{"compound": "cubic Al18Ti2Mg3", "space_group": "Fd-3m, #227", "method": "DFT-r2SCAN", "isobaric heat capacity at 300 K [J/(mol K)]": 531, "specific heat c at T = 300 K [J g⁻¹ K⁻¹]": 0.812, "electronic contribution to the heat capacity [J/(mol K)]": 5}
{"compound": "alpha-Sn", "space_group": "Fd-3m", "lab value": "heat capacity = 25.8 J/(mol K) (298.15 K, evaluated compilation)", "method": "DFT-r2SCAN", "isobaric heat capacity at 300 K [J/(mol K)]": 24.2, "specific heat c at T = 300 K [J g⁻¹ K⁻¹]": 0.204}